C₁₂H₁₅N₅O₅ [P1̄] by r2SCAN+rVV10 → mean atomic volume 8.6 Å³ per atom
La₂Ni₃IrGa₄ [P4̄m2] by r2SCAN → principal EFG component Vzz at the La site 0.89 ×10²¹ V/m², lanthanum electric field gradient (EFG) asymmetry parameter 0.47, La NQCC (absolute value) 4.45 MHz, highest pure quadrupole resonance frequency of lanthanum 0.932 MHz
MnCo₂Sn [Fm3̄m], +3% uniaxial strain along [110] by LDA → magnetic moment 1.25 μB/atom [measured: unstrained MnCo2Sn (Fm-3m): saturation moment per atom = 1.27 μB (saturation magnetisation)]
Cu₂PdGa [P4/mmm] by r2SCAN → L* value 80, a* value 1, colour coordinate b* 0.00, C* (CIELAB color) 1
Cr₇Te₈ [C2/m] by HSE06 → calculated band gap in one spin channel 1.41 eV
Cs2SiH6 [Fm-3m] by PBEsol → mean atomic volume 16.0 Å³ per atom
SrRu₂Ga₃ [P6/mmm] by PBEsol → mean atomic volume 18.0 Å³ per atom
LaTiGe [P4/nmm], La–Ti exchange defect, charge: 0 by r2SCAN → formation energy of a pair of neighbouring anti-site defects 2.64 eV
tetragonal CuInSe₂(110) covered by cubic AlAs(110) by r2SCAN+rVV10 → ideal work of separation 1.49 J m⁻², closest atomic contact across the interface 2.36 angstrom, interface dipole 0.00 eV
Mn₃Si₅ [P4̄n2] by r2SCAN → orbital-resolved DOS at EF for Mn 3d (eV⁻¹ per Mn atom) 0.87, orbital-resolved DOS at EF for Si 3p (eV⁻¹ per Si atom) 0.046
Ca2VO4Cl [Pbcm], N on O's site, site 8e at 0.46 0.23 0.62 by r2SCAN with HSE06 band edges → emission bandwidth at 300 K for electron capture by a center of charge 0 0.72 eV
Sc₆NbTe₇Br₇ [C2] by r2SCAN+D4 → sliding barrier ΔE_slide 0.18 meV/Å², interlayer slip barrier (harder-to-shear interface if there are two) 0.38 meV/Å²
Ba3Mn2NbO9 [C2/m] by r2SCAN+U → energy separation to the next valence band of the same spin 0.48 eV
BaNiZnAs₂ [I4̄m2] by HSE06 → mean density of states in a window of roughly ±0.2 eV centred on EF 0.494 states/eV per atom
Nb₂Se₉ [P1̄] by r2SCAN → hole Fröhlich coupling constant 2.4, Frohlich parameter (electron) 1.4
Ta4C3N [Pm-3m], neutral C vacancy, C-rich by r2SCAN → energy of formation with atoms fixed at their unrelaxed positions 0.49 eV, change in total magnetization 0.0 μB